compound & space group & case & measured & theory & result \\
\hline
Al$_2$BAs$_3$ & I$\bar{4}$m2, no. 119 & -1.5% biaxial strain in the (110) plane & - & DFT (PBEsol) & unit cell dimension a 3.766 angstrom; unit-cell parameter c 16.37 angstrom; ρ$_{calc}$ 4.143 g/cm³; mean distance to the closest neighbouring atom 2.290 angstrom; shortest B nearest-neighbour distance 2.185 angstrom; longest B–neighbour distance in the first coordination sphere 2.185 angstrom \\
cubic titanium monocarbide & - & - & a = 4.329 Å (NaCl (B1) type, stoichiometric composition), density = 4.91 g/cm³ (293 K) & DFT (PBEsol) & unit cell dimension a 4.295 angstrom; ρ$_{calc}$ 5.021 g/cm³; mean distance to the closest neighbouring atom 2.147 angstrom; mean Ti–neighbor distance (6 nearest neighbors) 2.147 angstrom \\
zinc-blende ZnS & F-43m & - & a = 5.406 Å (sphalerite, synthetic), density = 4.09 g/cm³ (sphalerite) & DFT (PBEsol) & unit cell dimension a 5.351 angstrom; ρ$_{calc}$ 4.224 g/cm³; mean distance to the closest neighbouring atom 2.317 angstrom; shortest Zn nearest-neighbour distance 2.317 angstrom; longest Zn–neighbour distance in the first coordination sphere 2.317 angstrom \\
MoSi2-type Ti$_2$Pd & I4/mmm, no. 139 & - & a = 3.096, c = 10.104 Å (C11b) & DFT (PBEsol) & unit cell dimension a 3.088 angstrom; unit-cell parameter c 9.787 angstrom; ρ$_{calc}$ 7.196 g/cm³; mean distance to the closest neighbouring atom 2.711 angstrom; shortest Pd nearest-neighbour distance 2.711 angstrom; longest Pd–neighbour distance in the first coordination sphere 2.711 angstrom \\
B$_2$NP & P$\bar{4}$m2, no. 115 & -1.5% biaxial strain in the (001) plane & - & DFT (r2SCAN) & unit cell dimension a 2.860 angstrom; unit-cell parameter c 8.222 angstrom; ρ$_{calc}$ 3.288 g/cm³; mean distance to the closest neighbouring atom 1.737 angstrom; shortest B nearest-neighbour distance 1.661 angstrom; longest B–neighbour distance in the first coordination sphere 1.878 angstrom \\
AgBiO2 & R-3m & - & - & DFT (PBEsol) & unit cell dimension a 3.644 angstrom; unit-cell parameter c 18.92 angstrom; ρ$_{calc}$ 7.987 g/cm³; mean distance to the closest neighbouring atom 2.122 angstrom \\
half-Heusler titanium nickel tin & - & - & a = 5.93 Å (half-Heusler, powder), density = 7.14 g/cm³ (AgAsMg type, powder, X-ray density) & DFT (PBEsol) & unit cell dimension a 5.868 angstrom; ρ$_{calc}$ 7.404 g/cm³; mean distance to the closest neighbouring atom 2.541 angstrom; mean Ti–neighbor distance (4 nearest neighbors) 2.541 angstrom \\
aluminum antimonide & - & - & a = 6.14 Å (300 K), density = 4.26 g/cm³ (cubic, 298 K) & DFT (PBEsol) & unit cell dimension a 6.168 angstrom; ρ$_{calc}$ 4.210 g/cm³; mean distance to the closest neighbouring atom 2.671 angstrom; shortest Sb nearest-neighbour distance 2.671 angstrom; longest Sb–neighbour distance in the first coordination sphere 2.671 angstrom \\
O3-NaCoO2 & R-3m & at 10 GPa & NaCoO2 (O3 three-layer trigonal, R-3m) at ambient pressure: a = 2.889, c = 15.609 Å (single crystal, hexagonal setting, single-crystal diffraction) & DFT (PBEsol) & unit cell dimension a 2.846 angstrom; unit-cell parameter c 14.96 angstrom; ρ$_{calc}$ 5.406 g/cm³; mean distance to the closest neighbouring atom 1.989 angstrom; shortest Co nearest-neighbour distance 1.903 angstrom; longest Co–neighbour distance in the first coordination sphere 1.903 angstrom \\
table salt & - & - & a = 5.63 Å (X-ray diffraction), density = 2.16 g/cm³ (300 K) & DFT (PBEsol) & unit cell dimension a 5.589 angstrom; ρ$_{calc}$ 2.224 g/cm³; mean distance to the closest neighbouring atom 2.794 angstrom; shortest Na nearest-neighbour distance 2.794 angstrom; longest Na–neighbour distance in the first coordination sphere 2.794 angstrom \\
NaInSe2 & C2/m & - & - & DFT (PBEsol) & unit cell dimension a 6.878 angstrom; cell parameter along the b axis 3.975 angstrom; unit-cell parameter c 7.334 angstrom; ρ$_{calc}$ 5.157 g/cm³; mean distance to the closest neighbouring atom 2.822 angstrom; mean Se–neighbor distance (6 nearest neighbors) 2.885 angstrom \\
CrB-type nickel monoboride & - & - & a = 2.93 Å (oC8, on the paper's own axes), density = 7.13 g/cm³ (CrB type) & DFT (PBEsol) & unit cell dimension a 2.893 angstrom; cell parameter along the b axis 7.304 angstrom; unit-cell parameter c 2.968 angstrom; ρ$_{calc}$ 7.361 g/cm³; mean distance to the closest neighbouring atom 1.934 angstrom; shortest Ni nearest-neighbour distance 2.082 angstrom \\
MgHgS$_2$ & P$\bar{4}$m2, no. 115 & - & - & DFT (PBEsol) & unit cell dimension a 4.113 angstrom; unit-cell parameter c 5.653 angstrom; ρ$_{calc}$ 5.018 g/cm³; mean distance to the closest neighbouring atom 2.472 angstrom; shortest Hg nearest-neighbour distance 2.545 angstrom; longest Hg–neighbour distance in the first coordination sphere 2.545 angstrom \\
TaNb$_2$N$_3$ & P$\bar{6}$m2, no. 187 & substitutional W impurity at the Ta site, 1 in 4 & - & DFT (PBEsol) & unit cell dimension a 2.926 angstrom; unit-cell parameter c 8.570 angstrom; doped-site bond distance d$_{avg}$, averaged over the 6 nearest neighbours 2.188 angstrom; lattice volume change on a per-atom basis -0.564 % \\
RuCo$_3$Si$_4$ & R3, no. 146 & - & - & DFT (PBEsol) & unit cell dimension a 6.319 angstrom; unit-cell parameter c 7.797 angstrom; ρ$_{calc}$ 7.210 g/cm³; mean distance to the closest neighbouring atom 2.307 angstrom; shortest Si nearest-neighbour distance 2.289 angstrom; longest Si–neighbour distance in the first coordination sphere 2.849 angstrom \\
copper & - & - & a = 3.615 Å (fcc, precise measurement), density = 8.9 g/cm³ (fcc) & DFT (PBEsol) & unit cell dimension a 3.563 angstrom; ρ$_{calc}$ 9.333 g/cm³; mean distance to the closest neighbouring atom 2.519 angstrom; shortest Cu nearest-neighbour distance 2.519 angstrom; longest Cu–neighbour distance in the first coordination sphere 2.519 angstrom \\
B3 beryllium telluride & - & at 4 GPa & BeTe (zincblende, F-43m) at ambient pressure: a = 5.627 Å, density = 5.09 g/cm³ (calculated density) & DFT (PBEsol) & unit cell dimension a 5.503 angstrom; ρ$_{calc}$ 5.445 g/cm³; mean distance to the closest neighbouring atom 2.383 angstrom; shortest Be nearest-neighbour distance 2.383 angstrom; longest Be–neighbour distance in the first coordination sphere 2.383 angstrom; relative volume variation -5.725 % \\
PbSn3O8 & Cmmm & - & - & DFT (PBEsol) & unit cell dimension a 6.810 angstrom; cell parameter along the b axis 6.830 angstrom; unit-cell parameter c 6.521 angstrom; ρ$_{calc}$ 7.570 g/cm³; mean distance to the closest neighbouring atom 2.077 angstrom; min. internuclear distance 2.063 angstrom \\
BaPbSO6 & F-43m & - & - & DFT (PBE) & unit cell dimension a 8.304 angstrom; ρ$_{calc}$ 5.482 g/cm³; mean distance to the closest neighbouring atom 1.900 angstrom; min. internuclear distance 1.664 angstrom \\
Na2HgO2 & I4/mmm & - & a = 3.42 Å & DFT (PBEsol) & unit cell dimension a 3.399 angstrom; unit-cell parameter c 13.35 angstrom; ρ$_{calc}$ 5.996 g/cm³; mean distance to the closest neighbouring atom 2.127 angstrom \\
In$_3$GaSe$_3$S & P3m1, no. 156 & substitutional As impurity at the S site, 1 in 4 & - & PBE+D3(BJ) & unit cell dimension a 3.955 angstrom; unit-cell parameter c 16.31 angstrom; doped-site bond distance d$_{avg}$, averaged over the 3 nearest neighbours 2.595 angstrom; lattice volume change on a per-atom basis 0.115 % \\
NbVC & P3m1, no. 156 & - & - & DFT (r2SCAN) & unit cell dimension a 3.017 angstrom; unit-cell parameter c 4.755 angstrom; ρ$_{calc}$ 6.904 g/cm³; mean distance to the closest neighbouring atom 2.090 angstrom \\
MgO & Fm-3m & at 9 GPa & MgO (fcc, Fm-3m) at ambient pressure: a = 4.211 Å (298 K); MgO (periclase, Fm-3m) at ambient pressure: density = 3.6 g/cm³ (298 K) & DFT (PBEsol) & unit cell dimension a 4.145 angstrom; ρ$_{calc}$ 3.760 g/cm³; mean distance to the closest neighbouring atom 2.072 angstrom; shortest Mg nearest-neighbour distance 2.072 angstrom; longest Mg–neighbour distance in the first coordination sphere 2.072 angstrom; relative volume variation -5.011 % \\
Mg$_3$VN$_3$ & Cmcm, no. 63 & substitutional O impurity at the N site (5-fold site), 1 in 12 & - & DFT (PBEsol) & unit cell dimension a 7.705 angstrom; cell parameter along the b axis 9.649 angstrom; unit-cell parameter c 4.440 angstrom; mean dopant–nearest-neighbour distance 1.909 angstrom; lattice volume change on a per-atom basis -0.072 % \\